Calculated properties

According to DFT-r2SCAN, MgMnPdAu in F-43m has a mean atomic volume of 16.1 Å3/atom.
In experiments on CoC4N2H4Cl2 (Cmmm), the volume is 11.60 Å³/atom (180 K, diffraction). At the r2SCAN+rVV10 level, CoC4N2H4Cl2 in Cmmm shows a mean atomic volume of 11.3 Å3/atom.
According to DFT-r2SCAN, Cr4GeS8 in F-43m has a mean atomic volume of 18.5 Å3/atom.
At the DFT-PBEsol level, CaCoZn3 in Pm-3m (under 15 GPa pressure) shows a mean atomic volume of 16.1 Å3/atom.
According to r2SCAN+U, CrPaF6 in I4/mmm has a mean atomic volume of 19.8 Å3/atom.
At the DFT-PBEsol level, Hg7Pt in Fm-3m shows a mean atomic volume of 20.7 Å3/atom.
At the DFT-r2SCAN level, CaGe8 in P63mc shows a mean atomic volume of 23.1 Å3/atom.
According to SevenNet-l3i5 (machine-learned potential), Ga2Ge2O7 in C2/m has a mean atomic volume of 11.7 Å3/atom.
At the DFT-HSE06 level, Cl6In2NaY in R3 shows a mean atomic volume of 30.6 Å3/atom.
At the vdW-DF3-opt2 level, Hf2S3SnTe3 in P3m1 shows a mean atomic volume of 26.2 Å3/atom.
According to DFT-r2SCAN, Co3CuNi4 in Cm has a mean atomic volume of 10.7 Å3/atom.
At the DFT-r2SCAN level, BeCsF4Rb in P21/m shows a mean atomic volume of 18.8 Å3/atom.
At the rVV10 level, SnWS2Se2 in C2/m shows a mean atomic volume of 24.0 Å3/atom.
At the DFT-r2SCAN level, Fe4Hf5Mn in P4/mmm shows a mean atomic volume of 15.8 Å3/atom.
At the DFT-r2SCAN level, BiIn2LaSTe3 in Pm shows a mean atomic volume of 34.8 Å3/atom.
At the vdW-DF3-opt2 level, InLa2 in I4/mmm shows a mean atomic volume of 30.5 Å3/atom.
At the HSE06+D3(BJ) level, GaGeSbSe in P3m1 shows a mean atomic volume of 26.0 Å3/atom.
In experiments on AgCuO2 (R-3m), the volume is 12.39 Å³/atom (diffraction). According to MACE-MPA-0 (machine-learned potential), AgCuO2 in Pmna has a mean atomic volume of 12.9 Å3/atom.
According to DFT-HSE06, V3Cu2 in I4/mmm (at 4 GPa) has a mean atomic volume of 12.3 Å3/atom.
In experiments on Cu4Dy3Ge4 (Immm), the volume is 17.48 Å³/atom (diffraction). According to DFT-r2SCAN, Cu4Dy3Ge4 in Immm has a mean atomic volume of 17.3 Å3/atom.
According to r2SCAN+rVV10, In3PTe3 in Pmn21 has a mean atomic volume of 32.7 Å3/atom.
According to DFT-r2SCAN, Fe6Ge2Si in P-62m has a mean atomic volume of 12.2 Å3/atom.
At the BEEF-vdW level, Al3AsGaP3 in Amm2 shows a mean atomic volume of 21.6 Å3/atom.
At the DFT-PBEsol level, ordered W0.5Mo0.5Ru3 in P-6m2 shows a mean atomic volume of 13.8 Å3/atom.
According to DFT-HSE06, Ni2AuTe6 in P-31m has a mean atomic volume of 23.8 Å3/atom.
At the vdW-DF2 level, NaCu2LaP2 in P-3m1 shows a mean atomic volume of 20.9 Å3/atom.
At the DFT-PBEsol level, Hf2O6PbSr in Imm2 (-2% uniaxial strain parallel to [001]) shows a mean atomic volume of 13.5 Å3/atom.
At the HSE06+D3 level, ruthenium(VI) oxide (RuO3) in P21 shows a mean atomic volume of 14.0 Å3/atom.
According to DFT-r2SCAN, Al3Cu12Si in P4/mmm has a mean atomic volume of 11.9 Å3/atom.
According to r2SCAN+U+rVV10, CrFO in P-3 has a mean atomic volume of 10.7 Å3/atom.
At the r2SCAN+rVV10 level, In4SbTe3 in Pm-3m shows a mean atomic volume of 29.2 Å3/atom.
According to r2SCAN+U, Fe2CrO4 in Imma has a mean atomic volume of 10.8 Å3/atom.